r²SCAN predicts that a neutral In-site vacancy in MnCo4In intermetallic (space group No. 216) (24-atom simulation cell) has a mean outward shift of the defect site's first shell of neighbours of -0.047 Å and a largest shift of a host atom of 0.112 Å.

r²SCAN predicts that Dy2ZnS4 (space group Pnma) has a distance to the next valence band of 0.01 eV.

HSE predicts that barium gold phosphide (BaAu2P4) (space group No. 70) has a computed band gap of 0.66 eV.

Experimentally, CdGe2OS6Sr2 (P-421m) has a band gap of 3.13 eV (powder, 295 K, diffuse reflectance). PBE+D3 predicts that CdGe2OS6Sr2 (space group No. 113) has a computed band gap of 2.35 eV.

r²SCAN gives lanthanum scandium oxide (La3Sc5O12) (space group No. 230) an electron Frohlich coupling of 2.69, an electron polaron binding of 183 meV, an electron polaron mass of 1.7 m_e, a hole Frohlich coupling of 3.97, a hole polaron binding of 275 meV and a hole polaron mass of 5.2 m_e.

r²SCAN gives Hf4NiPt intermetallic (space group No. 97) a states at the Fermi level per eV per atom of its element (Hf 5d) of 0.86, a states at the Fermi level per eV per atom of its element (Ni 3d) of 0.28 and a states at the Fermi level per eV per atom of its element (Pt 5d) of 0.14.

r²SCAN gives PdBe12 intermetallic (space group No. 139) a wavelength (dip in reflectance) of 530 nm and a reflectance (dip in reflectance) of 42 %.

r²SCAN+rVV10 predicts that At7Nb3Te (space group No. 156) has a volume of 34.4 Å³/atom.

r²SCAN shifted to the HSE06 gap gives cesium mercury fluoride (CsHgF4) (space group No. 15) a refractive index at 589 nm (along c) of 1.78, a refractive index at 589 nm (along b) of 1.84 and a refractive index at 589 nm (perpendicular to the bc plane) of 2.15.

HSE06 + spin-orbit coupling gives free holes in C6F5OTl (space group No. 2) (remark: The holes are so heavy that they may hop rather than move in bands, which the calculation assumes) a Seebeck coefficient at 300 K (doping 1e+18 per cm³) of 655 μV/K, a Seebeck coefficient at 300 K (doping 1e+19 per cm³) of 457 μV/K, a Seebeck coefficient at 300 K (doping 1e+20 per cm³) of 262 μV/K and a Seebeck coefficient at 300 K (doping 1e+21 per cm³) of 88 μV/K.

r²SCAN+rVV10 gives rubidium samarium cadmium selenide (RbSmCdSe3) (space group No. 63) a mean electron mass of 0.33 m_e.

r²SCAN predicts that LaMoBO6 (space group P21/c) has a density of 4.90 g/cm³, an energy above competing phases of 1 meV/atom and a cohesive energy of 6.47 eV/atom.

r²SCAN+rVV10 predicts that ordered Cs0.5K0.5Te (space group No. 189) has a density of 3.69 g/cm³, an energy above competing phases of 54 meV/atom and a cohesive energy of 2.68 eV/atom.

r²SCAN predicts that the (010) surface plane of hafnium oxide (Hf2O) (space group No. 58) has a surface energy of 1.97 J/m2.

r²SCAN predicts that K4ReO5 (space group I4) has a computed least direct gap of 0.91 eV.

r²SCAN gives lanthanum actinium vanadium nitride (LaAc2V2N6) (space group No. 139) a volume of 14.5 Å³/atom.

r²SCAN+U gives rubidium potassium plutonium oxide (Rb2K3PuO6) (space group No. 12) a sizes of spin moments (with spin-orbit coupling, Pu) of 1.18 μB and a net spin moment (with spin-orbit coupling) of 0.97 μB per formula unit.

r²SCAN predicts that LaRhIn5 intermetallic (space group No. 123) has a phonon-limited resistivity at 300 K of 14.0 μΩ cm.

vdW-DF-cx predicts that CV2 (space group P-3m1) has a density of states within about 0.4 eV of the Fermi level of 0.617 states/eV per atom.

HSE06+BSE gives LiH3N3C3O3Cl (space group R3m) a binding energy of the lowest direct exciton of 3.355 eV, an energy of the lowest bright exciton of 5.148 eV and a refractive index at 589 nm with excitons of 1.777.

r²SCAN+rVV10 predicts that the (100) C2H5AgN2O5 surface (space group No. 14) (H (out of CH2) termination above H, H, C, N, O, CH (out of CH2) and H, from the bulk band edges) has a surface ionization energy of 4.76 eV.

r²SCAN+rVV10 predicts that Mg2SeBr2 (space group R-3m) has a highest phonon frequency of 338 cm-1, a mean phonon frequency of 158 cm-1, a Debye temperature of the mean phonon frequency of 303 K, a widest phonon gap of 24 cm-1, a zero point energy of 29.4 meV/atom and an isochoric specific heat at 298 K of 0.410 J/(g K).

r²SCAN+rVV10 with HSE06 band edges predicts that a Se-site vacancy in Se2TeZn3 (space group No. 9) (4a (0.39, 0.42, 0.13)) (remark: further charges may be stable) has a transition level above valence band (+2/0) of 0.94 eV and a transition level below conduction band (+2/0) of 1.34 eV.

r²SCAN predicts that TaB deposited on ZnS(110) has an interface energy of 1.84 J/m².